Simulation summary

Compound & Symmetry & System & Functional & Remark & Formation energy [eV/atom] & experiment \\
\hline
Al2 Nb1 Ta1 & P4/mmm, No. 123 & - & r2SCAN meta-GGA & - & -0.31 & - \\
B2 Co3 & Pnma, No. 62 & - & r2SCAN meta-GGA & - & -0.09 & - \\
C$_{13}$H$_{13}$N$_{3}$O$_{2}$S & P$\bar{1}$, No. 2 & - & r2SCAN+rVV10 & - & -0.13 & - \\
Cd1 Mg2 Te4 Zn1 & Pm, No. 6 & - & SevenNet-l3i5 (machine-learned potential) & - & -0.67 & - \\
CsRb2ZnF6 & P21/c & - & r2SCAN meta-GGA & - & -2.58 & - \\
AgCuIn2Te4 & I-4 & - & HSE06 hybrid DFT & doubtful: it includes the strain energy of another functional's geometry & -0.42 & - \\
Pt1 Se6 Sn2 & R$\bar{3}$, No. 148 & - & HSE06+D3 & - & -0.47 & - \\
Ca5 P4 V1 & R$\bar{3}$m, No. 166 & - & r2SCAN meta-GGA & - & -0.97 & - \\
CaLa2Fe3Ru3Si6 & I-4m2 & - & r2SCAN meta-GGA & - & -0.64 & - \\
Mo3 Nb4 Ti1 & R$\bar{3}$m, No. 166 & - & r2SCAN meta-GGA & - & -0.10 & - \\
Sc8RhPd2 & C2/m & - & r2SCAN meta-GGA & - & -0.55 & - \\
Rb2 Se3 Tl2 & C2/m, No. 12 & - & r2SCAN+rVV10 & - & -0.79 & - \\
Bi1 Ir1 Zr1 & F$\bar{4}$3m, No. 216 & - & r2SCAN meta-GGA & - & -0.79 & - \\
Cu1 Na5 O2 S1 & P4/mmm, No. 123 & - & r2SCAN meta-GGA & - & -1.27 & - \\
Ba2ZrVS6 & Fm-3m & - & r2SCAN meta-GGA & - & -1.81 & - \\
Ni3 Si2 & R$\bar{3}$m, No. 166 & - & r2SCAN meta-GGA & - & -0.46 & Ni3 Si2 (Cmc21): formation enthalpy -228 kJ/mol (thermochemical value of Oelsen and Samson-Himmelstjerna) \\
Co2 Cu1 Y1 & R$\bar{3}$m, No. 166 & - & r2SCAN meta-GGA & - & -0.14 & - \\
Ra(OH)Br & Pnma & - & r2SCAN meta-GGA & - & -2.15 & - \\
Ta2InSe2S2 & Cc & Cc order with 71% unlike pairs & PET-OMat-S (machine-learned potential) & - & -0.86 & - \\
Al2 Ga2 Sc1 & I4/mmm, No. 139 & - & HSE06 hybrid DFT & doubtful: it includes the strain energy of another functional's geometry & -0.26 & - \\
As2 Ga5 N2 P1 & R3m, No. 160 & - & DFT (PBEsol) & - & -0.16 & - \\
Ag1 Al2 Ga1 & R$\bar{3}$m, No. 166 & - & r2SCAN meta-GGA & - & 0.02 & - \\
Cd2 Np1 O6 Y1 & R3, No. 146 & - & r2SCAN+U & - & -2.63 & - \\
As2 O2 Se1 & I4/mmm, No. 139 & - & vdW-DF-cx & - & -0.59 & - \\
Nb2 S3 V1 & R32, No. 155 & - & r2SCAN meta-GGA & - & -1.03 & - \\
Ba1 O6 S2 Sr1 & R$\bar{3}$, No. 148 & - & HSE06 hybrid DFT & - & -2.17 & - \\
MnIn2AlO6 & P-6m2 & - & r2SCAN meta-GGA & - & -2.25 & - \\
Cu1 H3 Na2 & Cmce, No. 64 & - & r2SCAN meta-GGA & - & -0.23 & - \\
Br1 Hg4 In1 & P$\bar{1}$, No. 2 & - & r2SCAN meta-GGA & - & -0.21 & - \\
Hf3 Ir5 & Pbam, No. 55 & - & r2SCAN+rVV10 & doubtful: it includes the strain energy of another functional's geometry & -0.98 & - \\
As2 O8 Sb1 Tl1 & P$\bar{3}$, No. 147 & - & r2SCAN meta-GGA & - & -1.33 & - \\
Mo2 Ni3 O11 Se1 & P$\bar{1}$, No. 2 & - & r2SCAN+U & - & -1.55 & - \\